Simulation summary

According to DFT-r2SCAN, CaRuO4 (Pbcn) (at 300 K) has a phonon frequency below which 50% of the heat is carried of 65 cm-1 and a phonon frequency below which 90% of the heat is carried of 200 cm-1.
At the r²SCAN+U level, Na$_5$FeF$_8$ (Cmmm) shows an average Na Bader charge of 0.90 e, an average Fe Bader charge of 2.11 e and an average F Bader charge of -0.83 e.
According to DFT-r2SCAN, CrCmS$_3$ (Pnma) has a chromium electric field gradient (V$_{zz}$) of -2.13 ×10²¹ V/m², a Cr quadrupolar asymmetry parameter η$_Q$ of 0.64, an abs(C$_Q$) for Cr of 7.73 MHz and a highest Cr NQR frequency of 4.12 MHz.
According to DFT-r2SCAN, Sc$_2$Pt$_3$Al (R-3m) has a cell volume per atom of 17 A^3/atom.
According to MACE-MPA-0 (machine-learned potential), Zr$_2$Ga (I4/mcm) has a cell volume per atom of 20 A^3/atom. Experiment gives it a volume of 20.39 Å³/atom (diffraction).
At the r²SCAN+rVV10 and r²SCAN level, Ag2MgSnSe4 (I-4) shows a stiffness coefficient c$_{16}$ of -0.3 GPa.
According to r²SCAN+rVV10 with HSE06 band edges, the MnAl(001) (P4/mmm)/Na$_2$O(111) (Fm-3m) contact (remark: this method failed a lab check: a barrier's change between two metals on one substrate) has an E$_c$ − E$_F$ at the interface of 2.09 eV and an E$_F$ − E$_v$ at the interface of 1.50 eV.
At the DFT-r2SCAN level, PbTi4O9 (C2) shows a frequency of the lowest Γ-point optical mode (negative values denote imaginary frequencies) of 44.76 cm-1.
According to a dielectric-dependent hybrid + spin-orbit coupling, KNbO$_3$/Ba$_{0.5}$Sr$_{0.5}$Zr$_{0.25}$Ti$_{0.75}$O$_3$ grown on K$_{0.5}$Ag$_{0.5}$NbO$_3$(001) (remark: this method failed a lab check: barrier for electrons) has a conduction band step from KNbO$_3$ to Ba$_{0.5}$Sr$_{0.5}$Zr$_{0.25}$Ti$_{0.75}$O$_3$ of 0.699 eV.
At the DFT-r2SCAN level, CuHg$_2$BS$_4$ (I-4) shows a formation energy of -0.3 eV atom⁻¹.
According to r²SCAN shifted to the HSE06 gap, Cu$_2$HgGeSe$_2$S$_2$ (Fmm2) has a refractive index for 589 nm light polarised parallel to the a-axis of 3.39, an index of refraction along b at a wavelength of 589 nm of 3.48 and a c-axis refractive index at 589 nm of 3.62.
At the r²SCAN+rVV10 with HSE06 band edges level, monolayer h-BN on W(110) shows an E$_c$ − E$_F$ at the interface of 2.213 eV and an E$_F$ − E$_v$ at the interface of 3.408 eV.
According to r²SCAN+U, BaCu$_2$(TeO$_3$)$_2$Cl$_2$ (P2$_1$) has a Te 5p orbital occupancy per atom of 1.9, an occupied Te 5p band centre relative to the VBM of -4.09 eV, a Cl 3p orbital occupancy per atom of 5.7, an occupied Cl 3p band centre relative to the VBM of -1.54 eV, an O 2p orbital occupancy per atom of 5.1 and an occupied O 2p band centre relative to the VBM of -2.72 eV.
At the r²SCAN+rVV10 level, YAgBr$_4$ (C2/m) shows a distance to the convex hull of 24 meV atom⁻¹, an E$_{coh}$ of 3.78 eV atom⁻¹ and a ρ of 4.73 g cm⁻³.
At the DFT-r2SCAN level, a lithium–lithium defect pair (LiGa–LiGa) in beta-gallium oxide (remark: Li_Ga–Li_Ga(-4) may not be converged) shows a binding energy of the complex for Li$_\text{Ga}$′′ + Li$_\text{Ga}$′′ -> (Li$_\text{Ga}$–Li$_\text{Ga}$)′′′′ (energy released on pairing) of -1.51 eV.
At the HSE06 + spin-orbit coupling level, mobile holes (h⁺) in La$_2$OSeF$_2$ (R-3m) shows a S (600 K, doping 1e+18 cm⁻³) of 613 μV K⁻¹, a S (600 K, doping 1e+19 cm⁻³) of 415 μV K⁻¹, a S (600 K, doping 1e+20 cm⁻³) of 224 μV K⁻¹ and a S (600 K, doping 1e+21 cm⁻³) of 86 μV K⁻¹.
According to DFT-r2SCAN, BaZn2InSn (P4/nmm) has an interband part of Im ε(ω) at a photon energy of 3 eV of 17 and an interband part of Im ε(ω) at a photon energy of 5 eV of 5.1.
According to r²SCAN+U, BaTi$_3$(BO$_3$)$_4$ (C2) has a formation energy of -3.0 eV atom⁻¹.
According to HSE06 + spin-orbit coupling, electrons in In(TeO3)Cl (P21/c) has a maximum power factor divided by relaxation time at 300 K of 10 ×10¹⁰ W/(m K² s), a maximum power factor divided by relaxation time at 600 K of 27 ×10¹⁰ W/(m K² s) and a maximum power factor divided by relaxation time at 900 K of 39 ×10¹⁰ W/(m K² s).
At the DFT-r2SCAN level, YZrAl$_2$ (Pmmm) shows a shear modulus of 47.7 GPa, an E-modulus of 120 GPa, a negative ratio of transverse to axial strain of 0.25, a ρ of 4.58 g cm⁻³, a bulk modulus under hydrostatic loading of 80.1 GPa and a Ranganathan–Ostoja-Starzewski anisotropy index of 1.6.
At the r²SCAN+rVV10 level, C6H4BrCu2N5 (Cc) shows a distance to the convex hull of 268 meV atom⁻¹, an E$_{coh}$ of 4.90 eV atom⁻¹ and a ρ of 2.91 g cm⁻³.
According to DFT-r2SCAN, Ra$_2$AlAmO$_5$ (P2$_1$) has a fully spin-polarised energy range at the top of the valence band of 2.72 eV and an absolute difference between majority- and minority-spin CBM energies of 0.82 eV.
According to PET-OMat-S (machine-learned potential), Ba$_3$LaZn$_4$ (P4/mmm) has a B$_0$ of 25 GPa.
According to rev-vdW-DF2, a neutral Si vacancy in MgRh2Si (Cmcm) (24-atom cell, from the pure elements) (remark: doubtful: it includes the strain energy of another functional's geometry) has a formation energy E$_f$ of 3.3 eV.
According to DFT-HSE06, PbTcO$_4$F (C2/m) has a computed minimum direct band gap of 3.51 eV, a computed electronic band gap E$_g$ with SOC included of 3.28 eV and a computed direct band gap with SOC of 3.48 eV.
According to DFT-r2SCAN, Ba$_2$Au$_3$Al (Pmm2) has a ratio of absorption cross-section to particle volume for a small sphere suspended in water at wavelengths of 400 to 700 nm of 30 μm²/μm³ and a ratio of absorption cross-section to particle volume for a small sphere suspended in water at wavelengths of 700 to 1350 nm of 9.4 μm²/μm³.
At the DFT-r2SCAN level, tetragonal Ruddlesden-Popper Sr$_3$Hf$_2$O$_7$ shows a nearest-neighbour bond length d(Hf–O) of 2.05 Å and a nearest-neighbour bond length d(Sr–O) of 2.40 Å.
At the DFT-r2SCAN level, Li8Hg2In (R-3m) shows a reflectance (λ = 450 nm) of 34 %, a reflectance (λ = 550 nm) of 86 %, a reflectance (λ = 633 nm) of 87 % and a reflectance (λ = 650 nm) of 87 %.
At the DFT-r2SCAN level, CaAcAl(11-23) (P6$_3$/mmc) shows a surface energy of 0.9 J/m².
According to DFT-r2SCAN, SrHg$_3$(10-11) (P6$_3$/mmc) (terminated by 2 Hg over Sr) has a surface energy of 0.5 J/m².
At the DFT-r2SCAN level, V$_2$RuPt$_8$ (C2/m) shows a magnetic moment at the V site of 1.25 μ_B and a magnetic moment at the Ru site of -1.31 μ_B.
According to MACE-MPA-0 (machine-learned potential), KAg2SbSe4 (I-42m) (-1% biaxial strain in the (100) plane) has a frequency of the lowest Γ-point optical mode (negative values denote imaginary frequencies) of 26.17 cm-1.